Calculated properties

With r²SCAN+U ΔSCF, scaled to measurement, we obtain for cubic Rb2NaGdH6 (rubidium sodium gadolinium hydride) in Fm-3m, cubic an estimated energy of Ce³⁺'s lowest 4f-5d absorption of 2.10 eV. Calculations on monoclinic HfTi3O8 (hafnium titanium oxide) in P2/c, monoclinic with an independent-particle absorption spectrum (r²SCAN, shifted to HSE06's gap) yield a calculated height of the onset of absorption above the band gap of 0.14 eV, a birefringence at 589 nm of 0.151 and a refractive index at 589 nm of 2.37. Calculations on monoclinic dibarium trisilicate (Ba2Si3O8) in P2_1, monoclinic with r2SCAN yield a static permittivity of 8.3. As measured, Ba2Si3O8 (P21/c) has a static permittivity of 8.2 (polycrystal, 98.6% dense, Hakki-Coleman resonator). With r²SCAN with HSE06 band edges, we obtain for the Al_In defect in hexagonal InAlO3 (indium aluminum oxide) in P6_3/mmc, hexagonal (growth conditions giving the lowest defect formation energy) a formation energy with Fermi level at valence band top (charge 0) of 0.37 eV. Calculations on Ca0.8Ti0.2O1.2/4H-SiC with dielectric-dependent PBE0 (remark: a learned potential made the glass) yield a calculated insulator gap of 5.394 eV. Calculations on electrons trapped by the film itself in HfSiO glass (atomic ratio Hf:Si:O = 16.7:16.7:66.7) with HSE06 (remark: this method missed its lab check; a learned potential made the glass; often inside a band) yield a standard deviation over sites of the vertical level above valence band (charge -1 to -2) of 0.16 eV. With r2SCAN, we obtain for trigonal Tl2FePd3S6 (thallium iron palladium sulfide) in P-3m1, trigonal an energy of formation of -0.47 eV/atom. Calculations on triclinic Li2UMo2O10 (lithium uranium molybdenum oxide) in P-1, triclinic with r2SCAN yield an isochoric specific heat at 298 K of 0.466 J/(g K). With r²SCAN+SOC, we obtain for tetragonal Ca4MgGa3 intermetallic in P4/mmm, tetragonal a density of states within about 0.4 eV of the Fermi level of 0.433 states/eV per atom. Calculations on Pd(001) on In2O3(110) (bixbyite structure) with r²SCAN+rVV10 yield a spacing of 2.03 Å. Calculations on triclinic Bi2GaSbTe6 in P1, triclinic with rVV10 (remark: doubtful: the gap is so narrow that the bands may be inverted) yield a hole mass (harmonic mean over directions) of 0.179 m_e. Calculations on orthorhombic Ba6Au5Ge (barium gold germanide) in Cmmm, orthorhombic with r2SCAN yield a states at the Fermi level of 0.83 per eV per atom.